Computed values

crystal & space group & method & atomic volume [Å³ per atom] & lab value \\
\hline
Na$_2$Ba$_3$Zr(PO$_4$)$_4$ & P$\bar{3}$, #147 & DFT-r2SCAN & 15.3 & - \\
RbScSiSe4 & P21/m & r2SCAN+rVV10 & 27.1 & - \\
Fe$_5$Ni$_6$Al & Immm, #71 & DFT-r2SCAN & 11.3 & - \\
Pt2AuCu & P4/mmm & DFT-PBEsol & 14.6 & - \\
Fr$_2$AuAs & Cmcm, #63 & r2SCAN+rVV10 & 37.4 & - \\
Ba$_2$CaPt$_4$Sn$_3$ & P$\bar{4}$m2, #115 & DFT-r2SCAN & 25.0 & - \\
hcp V & P6$_3$/mmc, #194 & DFT (LDA) & 12.9 & V (Im-3m): volume = 13.82 Å³/atom (diffraction) \\
NaAg2AlF6 & Fm-3m & DFT-PBEsol & 12.5 & - \\
Li$_5$Ba$_6$Cu$_5$CdGe$_4$Si$_2$S$_{24}$ & P1, #1 & DFT-r2SCAN & 22.8 & - \\
Zn4RhNi & I4/mmm & DFT-r2SCAN & 15.6 & - \\
Mg$_2$Hf$_2$Ti & I4/mmm, #139 & DFT-PBEsol & 20.7 & - \\
PbCdSe$_2$ & P3m1, #156 & DFT-PBEsol & 32.6 & - \\
Ti$_5$Si$_2$Te & I4/mcm, #140 & DFT-r2SCAN & 16.3 & - \\
CsYSc$_4$Zr$_2$N$_8$ & R$\bar{3}$m, #166 & DFT-PBEsol & 13.0 & - \\
Rb4U3O8(AsO4)2 & P21/m & DFT-r2SCAN & 17.4 & - \\
W$_3$P$_2$N & R32, #155 & DFT (LDA) & 12.7 & - \\
KIrS$_2$ & R3m, #160 & DFT-r2SCAN & 20.2 & - \\
AsI$_3$ & R$\bar{3}$, #148 & HSE06+D3 & 35.7 & volume = 40.19 Å³/atom (diffraction) \\
TiGeF$_6$ & P2$_1$3, #198 & DFT-r2SCAN & 16.5 & - \\
C12HNF10 & C2 & r2SCAN+rVV10 & 10.8 & volume = 11.48 Å³/atom (130 K, diffraction) \\
V5Si3 & I4/mcm & DFT-r2SCAN & 12.8 & volume = 13.21 Å³/atom (diffraction) \\
Sc$_2$PdCu & Fm$\bar{3}$m, #225 & DFT-r2SCAN & 17.5 & - \\
RbHgMnCl5 & C2/c & r2SCAN+U+rVV10 & 28.6 & - \\
CoPt$_2$ & P$\bar{3}$m1, #164 & DFT-r2SCAN & 14.2 & - \\